half-Heusler LiAlSi by DFT (PBEsol) -> lattice constant a 5.898 Å, density 2.008 g/cm³, mean distance to the nearest neighbour 2.554 Å, mean distance from Si to its 8 nearest neighbours 2.554 Å; vs measured: a = 5.93 Å (experimental value quoted from Pearson's Handbook)
GeC (P3m1), under 2 GPa pressure by HSE06 hybrid DFT -> lattice constant a 3.212 Å, lattice constant c 36.78 Å, density 5.988 g/cm³, mean distance to the nearest neighbour 1.967 Å, shortest distance from Ge to its first shell of neighbours 1.967 Å, longest distance from Ge to its first shell of neighbours 1.977 Å
Ta₂Co₃Al₃ (P4̄m2), Co-site Pt (PtCo) (next to 4 Al, 4 Co and 4 Ta), 1 in every 12 substituted by DFT (PBEsol) -> lattice constant a 3.767 Å, lattice constant c 7.681 Å, mean distance from the doped site to its 12 nearest neighbours 2.730 Å, change in volume per atom 1.315 %
ordered W₀.₅Mo₀.₅SSe (C2/m) by HSE06+D3 -> lattice constant a 26.66 Å, lattice constant b 3.204 Å, lattice constant c 5.551 Å, density 7.187 g/cm³, mean distance to the nearest neighbour 2.427 Å, β of the conventional cell 102.0 °
orthorhombic LiGaSe₂ by rev-vdW-DF2 -> lattice constant a 6.908 Å, lattice constant b 8.262 Å, lattice constant c 6.617 Å; vs measured: a = 6.832, b = 8.237, c = 6.535 Å (diffraction, on the paper's own axes)
C₇H₆FN₃O₄S₂ (P1) by HSE06+D3 -> lattice constant a 4.862 Å, lattice constant b 6.184 Å, lattice constant c 8.885 Å, density 1.822 g/cm³, mean distance to the nearest neighbour 1.227 Å, shortest distance from N to its first shell of neighbours 1.015 Å
Nb₂CoSi₂ (Immm) by r2SCAN meta-GGA -> lattice constant a 3.591 Å, lattice constant b 5.023 Å, lattice constant c 7.776 Å, density 7.126 g/cm³, mean distance to the nearest neighbour 2.403 Å, mean distance from Nb to its 15 nearest neighbours 2.909 Å
MnPdO₄, O-site Cl (ClO) (next to 2 Mn and 1 Pd) in a sheet, 1 in every 24 substituted by r2SCAN meta-GGA (remark: not the ground state) -> lattice constant a 2.973 Å, lattice constant b 5.130 Å, height between the outermost atoms 2.664 Å, mean distance from the doped site to its 3 nearest neighbours 2.418 Å, change in area per atom 1.425 %
Mo₅Cr (C2/m), +0.5% uniaxial deformation along [010] by r2SCAN meta-GGA -> lattice constant a 9.810 Å, lattice constant b 3.127 Å, lattice constant c 6.207 Å, density 9.774 g/cm³, mean distance to the nearest neighbour 2.671 Å, shortest distance from Cr to its first shell of neighbours 2.662 Å
Au7AgSn2Sb2 (C2/m) by DFT (PBEsol) -> lattice constant a 5.702 Å, lattice constant b 5.705 Å, lattice constant c 16.55 Å
HgZn6Te7 (P1) by r2SCAN meta-GGA -> lattice constant a 4.363 Å, lattice constant b 7.560 Å, lattice constant c 13.12 Å
face-centered cubic Au by HSE06+D3 -> lattice constant a 4.056 Å; vs measured: a = 4.08 Å (fcc)
BaCuSeF (P4/nmm) by BEEF-vdW -> lattice constant a 4.306 Å, lattice constant c 9.268 Å; vs measured: a = 4.239, c = 9.122 Å
C₆H₃I₂NSe₃ (P1̄) by r2SCAN+D3(BJ) -> lattice constant a 7.290 Å, lattice constant b 8.120 Å, lattice constant c 9.957 Å, density 3.529 g/cm³, mean distance to the nearest neighbour 1.484 Å, shortest distance from I to its first shell of neighbours 2.106 Å
Nb₅Co (P2/m) by r2SCAN meta-GGA -> lattice constant a 4.556 Å, lattice constant b 3.254 Å, lattice constant c 7.108 Å, density 8.706 g/cm³, mean distance to the nearest neighbour 2.717 Å, mean distance from Co to its 8 nearest neighbours 2.748 Å
TiNbMo₅ (Fmm2), Mo-site Cr (CrMo) (site 4 of 5), x_Cr = 10% by r2SCAN meta-GGA -> lattice constant a 3.151 Å, lattice constant b 4.500 Å, lattice constant c 31.15 Å, mean distance from the doped site to its 8 nearest neighbours 2.682 Å, change in volume per atom -1.768 %
high-temperature LaBO₃ by DFT (PBEsol) -> lattice constant a 4.154 Å, lattice constant b 5.062 Å, lattice constant c 6.277 Å, density 5.223 g/cm³, mean distance to the nearest neighbour 1.580 Å, β of the conventional cell 107.7 °; vs measured: a = 6.348, b = 5.084, c = 4.186 Å (diffraction, on the paper's own axes), density 5.12 g/cm³ (high-temperature monoclinic, X-ray density)
Sc₅Si₆ (P2/m) by r2SCAN meta-GGA -> lattice constant a 3.701 Å, lattice constant b 3.942 Å, lattice constant c 13.52 Å
Pt₆Ni₅Si (Cmmm) by r2SCAN meta-GGA -> lattice constant a 3.866 Å, lattice constant b 11.60 Å, lattice constant c 7.029 Å, density 15.72 g/cm³, mean distance to the nearest neighbour 2.575 Å, shortest distance between two atoms 2.545 Å
ordered Sn₀.₅Ge₀.₂₅Si₀.₂₅ (P3m1), biaxial ε_∥ = -0.75%, (112̄0) plane by r2SCAN meta-GGA -> lattice constant a 4.229 Å, lattice constant c 7.106 Å, density 5.067 g/cm³, mean distance to the nearest neighbour 2.575 Å, shortest distance from Sn to its first shell of neighbours 2.587 Å, longest distance from Sn to its first shell of neighbours 2.729 Å
wurtzite MgSe by HSE06 hybrid DFT -> lattice constant a 4.223 Å, lattice constant c 6.806 Å, density 3.263 g/cm³, mean distance to the nearest neighbour 2.573 Å, shortest distance from Se to its first shell of neighbours 2.573 Å, longest distance from Se to its first shell of neighbours 2.580 Å; vs measured: a = 4.145, c = 6.723 Å (hexagonal); MgSe (rock salt, Fm-3m): density 4.21 g/cm³
MnCo2B4 (Immm), spins up-down-up-down by DFT (PBEsol) -> lattice constant a 2.901 Å, lattice constant b 2.949 Å, lattice constant c 12.21 Å, density 6.869 g/cm³, mean distance to the nearest neighbour 1.886 Å
CBrN (P4/nmm), under 0.5 GPa pressure by HSE06+D3 -> lattice constant a 4.908 Å, lattice constant c 5.737 Å, density 2.545 g/cm³, mean distance to the nearest neighbour 1.362 Å, shortest distance from C to its first shell of neighbours 1.157 Å, longest distance from C to its first shell of neighbours 1.157 Å; vs measured: CBrN (Pmmn) at ambient pressure: density 2.015 g/cm³ (293 K)
ZrNbW4 (F-43m), Ta substituting for Zr, 1 in 4 by r2SCAN meta-GGA -> lattice constant a 7.532 Å, mean distance from the doped site to its 16 nearest neighbours 3.146 Å, change in volume per atom -0.811 %